Formula, Space group, Case, measured, Theory, Result
KNiF2Cl2, P4/mmm, -, -, PET-OMat-S (machine-learned potential), volume per atom 20.0 Å^3/atom
Al2BiP, I-42d, -, -, r²SCAN+rVV10, lowest antisite pair formation energy 2.66 eV
Sr3Ce2HfP6, C2/m, -, -, r²SCAN + spin-orbit coupling, VB spin splitting 0.00 meV; valence-band spin-splitting coefficient α 0.00 eV Å; conduction-band spin splitting 0.00 meV; linear spin-splitting coefficient of the conduction band 0.00 eV Å
V2Si2O7, P-1, -, -, r²SCAN+U, vibrational free energy at 50 K 90 meV atom⁻¹; vibrational free energy at 100 K 89 meV atom⁻¹; vibrational free energy at 200 K 84 meV atom⁻¹; vibrational free energy at 298 K 72 meV atom⁻¹; vibrational free energy at 600 K 4 meV atom⁻¹; vibrational free energy at 1000 K -137 meV atom⁻¹
CsSb2S4, P-1, -, optical gap 2.05 eV (at an unstated temperature), HSE06, theoretical energy band gap 1.92 eV
PdPt2F9, C2, "(11-2) surface, ending in PtF over F and, on the other side, ending in PtF2 over F", -, r2SCAN, γ_avg 0.24 J m⁻²; energy of occupied surface states above the valence band maximum 0.18 eV; mean surface stress (f_xx + f_yy)/2 (tension positive) -0.5 N/m
Rh4BeSi2, P4/mmm, -, -, r2SCAN, volume-normalised absorption cross-section of a small spherical particle in water over 400–700 nm 19 μm²/μm³; volume-normalised absorption cross-section of a small spherical particle in water over 700–1350 nm 7.4 μm²/μm³
CePd2Zn3, P6/mmm, -, -, r2SCAN, hyperbolic spectral bandwidth Δ(ħω) 0.00 eV; absorptive part ε_2 of the interband dielectric function averaged from 800 to 2500 nm 30
MoTeSe, R3m, -, -, r²SCAN+rVV10, d_NN(Mo–Se) 2.54 Å; d_NN(Mo–Te) 2.71 Å
C14H16O3, P21/m, -, -, HSE06, theoretical lowest direct bandgap 2.87 eV; theoretical band gap with SOC 2.83 eV
Sn3Ge5, P-43m, -, -, SCAN, volume per atom 27.1 Å^3/atom
Mo3As7, Im-3m, -, -, r2SCAN, ⟨V_Bader⟩(Mo) 14.1 Å³; ⟨V_Bader⟩(As) 19.0 Å³